Calculations on CaZn5 [P6/mmm, #191] with LDA yield an E_form of -0.3 eV/atom. Experiment gives it a formation enthalpy of -138.1 kJ/mol, or -0.2386 eV/atom (ξ). Calculations on ZnScBO4 [P21/m, #11] (temperature: 300) with Boltzmann equation in PET-MAD, on a structure that the potential relaxed and DFT didn't yield a mean phonon thermal conductivity κ_ph at room temperature from the Peierls-Boltzmann equation with a learned interatomic potential of 4.12 W/mK, a lattice thermal conductivity (LTC) along the highest-LTC direction, MLFF-based BTE, 300 K of 5.13 W/mK, a smallest eigenvalue of κ_lat (ML potential, phonon BTE, T = 300 K) of 2.25 W/mK, a highest-to-lowest directional ratio of lattice thermal conductivity κ_l at room temperature obtained by solving the BTE with a machine learning potential (MLP) of 2.28, an isotopically pure mean κ_L at room temperature (MLIP, BTE) of 4.18 W/mK and an avg. phonon linewidth/frequency (300 K, BTE, ML potential) of 3.1 %. Calculations on NiCoF6 [P21/c, #14] with r2SCAN+U fit to orders yield a Curie-Weiss temperature from energy mapping of -320 K. With r2SCAN, we obtain for Sr2CuSe [P3m1, #156] a ρ_calc of 4.23 g cm⁻³, a decomposition energy ΔE_d (compound minus competing phases) of 56 meV/atom, an E_coh of 3.67 eV/atom and a density of states at the Fermi level of 0.21 per eV per atom. With HSE06, we obtain for Cd3Ti4S8Cl6 [P-3] a calculated E_g (direct) of 0.75 eV. With PBEsol, we obtain for WMoBSi [P3m1, #156] (same cell size and shape as WMoCSi) a basal-plane ρλ of 9.247 10⁻¹⁶ Ω m² and an out-of-plane (c-axis) ρλ product of 6.256 10⁻¹⁶ Ω m². With PBE, we obtain for NiSnF6 [R-3] a ρ_calc of 4.31 g cm⁻³, a decomposition energy ΔE_d (compound minus competing phases) of -64 meV/atom and an E_coh of 4.04 eV/atom. Calculations on W4Mo3 (110) [I4/mmm, #139] (slab thickness = 8.9 Å) with r2SCAN (remark: doubtful) yield an average DOS within approximately ±0.2 eV of the Fermi level of 0.767 states/eV per atom. With r2SCAN+D4, we obtain for TeCl [Cm, #8] a volume per atom of 31 Å3/atom. With WC, we obtain for zinc telluride (at a pressure of 1.5 GPa) an electron effective mass m* of 0.09 m0. As measured, ZnTe (F-43m) at ambient pressure has an electron mass of 0.13 m_e. Calculations on cristobalite-type boron arsenate (+1% (001) biaxial strain) with r2SCAN yield a lattice parameter a of 4.540 angstrom, a lattice parameter c of 6.768 angstrom, a ρ_calc of 3.564 g cm⁻³, a mean NN distance of 1.509 angstrom, a distance from boron to the closest atom in its first coordination shell of 1.471 angstrom and a maximum first-shell bond length around boron of 1.471 angstrom. In experiments on unstrained BAsO4 (H0_7, I-4), a = 4.468, c = 6.81 Å. In experiments on unstrained BAsO4 (I-4), the density is 3.64 g/cm³. With r2SCAN+rVV10, harmonic, we obtain for WC-type zirconium monotelluride (element: Te) a r2SCAN rms vibrational amplitude of Te per Cartesian direction at 298 K of 0.067 angstrom.